DFT results

Within DFT (r2SCAN), the niobium gold hydride Nb$_{3}$AuH$_{3}$ (Pm-3n, #223) is found to have a calculated density of 10.01 g/cm³, a formation energy ΔE$_{cp}$ relative to the most competing phases of 27 meV atom⁻¹, a cohesive energy E$_{c}$ of 4.47 eV atom⁻¹ and an electronic DOS g(E$_{F}$) of 0.48 per eV per atom. ZrVP (Pnma) was studied in DFT (r2SCAN), where its root mean square Fermi velocity equals 3.14 10⁵ m/s. intermetallic NbIr$_{2}$Al (P4/mmm, #123) was studied in SCAN, where its DOS within ~0.2 eV of E$_{F}$ equals 0.426 states/eV per atom and its mean carrier speed at the Fermi energy equals 7.114 10⁵ m/s. the rubidium iron oxide Rb$_{2}$Fe$_{4}$O$_{7}$ (P-31m, #162) was studied in r²SCAN+U fit to orders, where its spin-wave bandwidth (total-energy mapping method) equals 122 meV, its Weiss temperature θ from a fit to spin-configuration energies equals -1074 K, its spin-wave velocity (total-energy mapping) equals 28.2 km s⁻¹ and its mean-field Néel temperature T_N from energy mapping equals 1019 K. Within r²SCAN+rVV10, intermetallic La$_{3}$Th (P6$_{3}$/mmc, #194) is found to have a net spin moment of 0.00 Bohr magnetons per atom. Fe$_{2}$O(PO$_{4}$) (P-1, #2) was studied in r²SCAN+U, where its calculated density equals 4.11 g/cm³. In experiments on Fe2O(PO4) (Pnma), the density is 4.18 g/cm³ (single crystal, direct density measurement). Within hybrid DFT (HSE06), B4 MgS is found to have a calculated bandgap energy of 4.55 eV. NaCl-type NaI was studied in a fit to the RPA's screening (on r²SCAN's bands), where its screening wave vector equals 1.12 Å⁻¹. Within DFT (PBE), YSc2InN4 (P2/m) (+1% uniaxial strain along [001]) is found to have a calculated bandgap energy of 0.80 eV. LiSrPo$_{3}$ (C222$_{1}$, #20) was studied in r²SCAN+rVV10, where its calculated density equals 7.28 g/cm³, its formation energy ΔE$_{cp}$ relative to the most competing phases equals 128 meV atom⁻¹, its cohesive energy E$_{c}$ equals 3.06 eV atom⁻¹ and its electronic DOS g(E$_{F}$) equals 0.48 per eV per atom. Within DFT (PBEsol), half-Heusler TiCoSb is found to have a lowest optical-branch frequency at the BZ center (negative for an imaginary mode) of 238.3 cm⁻¹, a lattice thermal conductivity (κ$_{xx}$ + κ$_{yy}$ + κ$_{zz}$)/3 at 300 K of 24.71 W/mK and a mean phonon thermal conductivity κ$_{ph}$ at 300 K, excluding phonon-isotope scattering of 25.29 W/mK. Experimentally, it has a thermal conductivity of 19 W/(m K) (polycrystal, 295 K). AgGaSiTe$_{4}$ (I-4, #82) was studied in r²SCAN+rVV10, where its formation energy equals -0.18 eV atom⁻¹. Within DFT (PBE), CsCl-type PdCa (Pm-3m) is found to have an atomic volume of 22.1 Å^3/atom. Within BKS (force field), alpha-quartz SiO2 (P3121) (+1% biaxial strain in the (0001) plane) is found to have an atomic volume of 12.9 Å^3/atom. Measurements on unstrained SiO2 (P3121) find a volume of 12.58 Å³/atom (diffraction). A neutral vacancy on the Ag sublattice (V$_\text{Ag}$) (next to 1 Bi, 3 In and 10 Li) in intermetallic Li$_{4}$Ag$_{2}$InBi (R3m, #160) (pure-element reservoirs, 32-atom supercell) was studied in DFT (r2SCAN) (remark: doubtful: it includes the strain energy of another functional's geometry), where its defect formation energy equals 0.90 eV. intermetallic DyRhSn (P-62m, #189) was studied in DFT (r2SCAN), where its atomic volume equals 20.8 Å^3/atom.